r²SCAN gives tetragonal Y$_3$In$_2$Al (P4/mmm) a width of the hyperbolic region of 0.00 eV and an average imaginary part of the interband relative permittivity (800–2500 nm) of 29. r²SCAN gives Mg12PdCu6 (Im-3) a lightness (L*) of 93, an a* coordinate in CIELAB color space of -1, a yellowness (b*) of 2 and a CIE 1976 a,b chroma of 2. LDA gives the (010) facet of monoclinic AgGaSTe (Cc) (8.4 Å film) a surface ionisation energy of 5.48 eV. r2SCAN+rVV10 with HSE06 band edges gives hexagonal ScAl$_3$C$_3$(0001)/cubic CsAu(110) a valence band lineup (film measured from the substrate) of 0.98 eV and a conduction band lineup (film measured from the substrate) of 0.64 eV. r2SCAN+D3(BJ) predicts that RuOI2 (Immm) has a lowest q = 0 optical phonon frequency ν$_{opt}$ (minus sign if imaginary) of 65.37 cm-1. r2SCAN+rVV10 predicts that YAgSnCl6 (P-31c) has an E_above_hull of 37 meV atom⁻¹, a cohesion energy of 3.82 eV atom⁻¹, a mass per unit volume of 3.56 g cm⁻³ and a heat of formation with spin-orbit effects included of -1.716 eV atom⁻¹. r²SCAN gives rhombohedral ThPa$_3$O$_8$ (R$\bar{3}$m) an interband ε$_2$ at 3 eV of 0.38 and an interband ε$_2$ at 5 eV of 1.0. r²SCAN predicts that monoclinic Ag$_2$Zn$_7$Ga$_2$ (C2/m) has a D(E$_F$) of 0.24 per eV per atom. HSE06 predicts that a Si antisite on the O site in amorphous Si$_2$N$_2$O (remark: this method missed its lab check in oxides; a learned potential made the glass) has a trap level σ over sites (vertical transition -2 → -1, energies from E$_v$) of 0.61 eV. r2SCAN+U+rVV10 predicts that monoclinic NaBiMn$_2$Cl$_8$ (P2/m) has a formation enthalpy of -1.52 eV atom⁻¹. r2SCAN+rVV10 with HSE06 band edges gives tetragonal Bi$_2$O$_2$Se(103)/rhombohedral BaTiO$_3$(11$\bar{2}$0) a valence band lineup (film measured from the substrate) of 1.74 eV and a conduction band lineup (film measured from the substrate) of -0.974 eV. r2SCAN+rVV10 gives BaCaSnSb2 (Cmc21) (at 300 K) a percentage ratio of third-order to harmonic forces under classical thermal sampling of 24, a percent of heat-carrying phonon scattering due to four-phonon processes of 13 and a percentage of κ$_{lat}$ carried by phonon coherences of 16. r²SCAN predicts that YNbSi (P4/nmm) has a lightness (L*) of 76, an a* coordinate in CIELAB color space of 0.00, a yellowness (b*) of -5 and a CIE 1976 a,b chroma of 5. r²SCAN gives monoclinic In$_2$Te$_3$ (P2$_1$/m) an atomic volume of 35.9 A^3/atom. As measured, In2Te3 (F-43m) has a volume of 35.18 Å³/atom (diffraction). r²SCAN gives tetragonal TiVAl$_2$ (P4/mmm) an average QTAIM charge of Ti of 0.89 e, an average QTAIM charge of V of 0.09 e and an average QTAIM charge of Al of -0.49 e. r2SCAN with HSE06 band edges gives N on O's site in rutile TiO2 (P42/mnm) (remark: further charges may be stable) a full width at half maximum of the emission band at room temperature for electron capture at charge 0 of 0.65 eV. r²SCAN predicts that hexagonal Ca$_3$CuAl$_3$Si$_2$ (P$\bar{6}$2m) has a minimum aluminum–silicon bond distance d$_{min}$ of 2.69 Å, a minimum copper–aluminum bond distance d$_{min}$ of 2.72 Å and a minimum calcium–copper bond distance d$_{min}$ of 2.90 Å. r²SCAN predicts that tetragonal CrSnGe (I4mm) has a Γ-point frequency of the computational cell's topmost phonon branch of 279.0 cm-1 and a mixing enthalpy with respect to I4/mmm CrSn$_2$ and I4/mmm CrGe$_2$ of 14.84 meV atom⁻¹. r²SCAN gives monoclinic ordered LaP$_{0.25}$As$_{0.25}$Sb$_{0.5}$ (P2/m) (-1% uniaxial strain along [001]) a lowest q = 0 optical phonon frequency ν$_{opt}$ (minus sign if imaginary) of 69.18 cm-1. PBEsol predicts that triclinic CuMnO$_2$ (P$\bar{1}$) (-0.5% uniaxial strain along [100]) has a maximum local spin moment of 3.470 μ_B, a strain energy per atom of 0.199 meV atom⁻¹ and a uniaxial stress σ (positive in tension) of -0.946 GPa. Measurements on unstrained CuMnO2 (triclinic low-temperature crednerite (C-1 setting), P-1) find an ordered moment of 3.03 μB (for Mn, 4 K, neutron powder diffraction). r²SCAN gives tetragonal La$_2$Pt$_4$ZnGa$_3$ (P$\bar{4}$m2) an EFG tensor eigenvalue V$_{zz}$ for La of -4.17 ×10²¹ V/m², a η$_Q$(La) of 0.81, an absolute value of the nuclear quadrupole coupling constant of lanthanum of 20.8 MHz, a frequency of the uppermost La NQR line of 4.14 MHz, an EFG tensor eigenvalue V$_{zz}$ for Zn of 0.21 ×10²¹ V/m² and a η$_Q$(Zn) of 0.00. r2SCAN+rVV10 gives monoclinic Rb$_2$Na$_2$PuSe$_4$ (C2/m) a minimum sodium–selenium bond distance d$_{min}$ of 2.73 Å, a minimum plutonium–selenium bond distance d$_{min}$ of 2.86 Å and a minimum rubidium–selenium bond distance d$_{min}$ of 3.42 Å. r²SCAN predicts that rhombohedral YScAs$_2$ (R$\bar{3}$m) has a ρλ figure of merit along the worst transport axis of 69.0 ×10⁻¹⁶ Ω m². r2SCAN with spin–orbit coupling gives holes in LaGaO3 (Pm-3m) a maximum PF/τ at room temperature of 120 ×10¹⁰ W/(m K² s), a maximum PF/τ at 600 K of 180 ×10¹⁰ W/(m K² s) and a maximum PF/τ at 900 K of 200 ×10¹⁰ W/(m K² s).